Reported measurements

[measured] CoAl2O4 (H1_1 (spinel type), Fd-3m, 56 atoms per cell, diffraction): unit cell volume = 531.4 Å³
[measured] PrSn3 (ordered Cu3Au type, Pm-3m, Z = 1): unit cell volume = 105.5 Å³
[measured] Gd (cph, P63/mmc, 2 atoms per cell): unit cell volume = 65.96 Å³
[measured] PrB6 (Pm-3m, 7 atoms per cell, polycrystal): unit cell volume = 70.63 Å³
[measured] W (bcc, Im-3m, 2 atoms per cell, 298 K, average of several determinations, X-ray diffraction): unit cell volume = 31.71 Å³
[measured] C6H9PO5N2 (Cc, 92 atoms per cell, 293 K, diffraction): unit cell volume = 913.2 Å³
[measured] Sr2PdO3 (Immm, Z = 2, diffraction): unit cell volume = 181.2 Å³
[measured] CsBr (CsCl type (B2), Pm-3m, Z = 1, 298 K): unit cell volume = 78.95 Å³
[measured] RbCl (rock salt, Fm-3m, 8 atoms per cell, 298 K): unit cell volume = 279.7 Å³
[measured] NiS2 (cubic, Pa-3, 12 atoms per cell): unit cell volume = 183.3 Å³
[measured] Ru2B3 (hexagonal, P63/mmc, 10 atoms per cell): unit cell volume = 93.65 Å³
[measured] KSmPdO3 (C2/m, 24 atoms per cell, 294 K, diffraction): unit cell volume = 365.4 Å³
[measured] Mo5Si3 (D8_8, P63/mcm, Z = 2): unit cell volume = 228.5 Å³
[measured] HoInO3 (hexagonal YMnO3 type, P63cm, 30 atoms per cell): unit cell volume = 417.6 Å³
[measured] Ca5Hg3 (I4/mcm, 32 atoms per cell, diffraction): unit cell volume = 985.8 Å³
[measured] Si3N4 (β, P63/m, 14 atoms per cell): unit cell volume = 145.6 Å³
[measured] RbHoSe2 (R-3m, hexagonal axes, 12 atoms per cell, 153 K, X-ray diffraction): unit cell volume = 359.1 Å³
[measured] BaCo2As2 (ThCr2Si2-type tetragonal, I4/mmm, Z = 2, x-ray diffraction): unit cell volume = 198.5 Å³
[measured] BaLaI4 (C2/c, 24 atoms per cell, diffraction): unit cell volume = 977.1 Å³
[measured] Ni3S4 (Fd-3m, Z = 8, powder, X-ray diffractometer): unit cell volume = 854.4 Å³
[measured] Cu3SbSe4 (I-42m, 16 atoms per cell, polycrystal, XRD): unit cell volume = 360.4 Å³
[measured] CaCO3 (Pnma, Z = 4, diffraction): unit cell volume = 227 Å³
[measured] RbSmSe2 (R-3m, hexagonal axes, 12 atoms per cell, 153 K, X-ray diffraction): unit cell volume = 375.1 Å³
[measured] NiS2 (Pa-3, Z = 4, 135 K, diffraction): unit cell volume = 182.9 Å³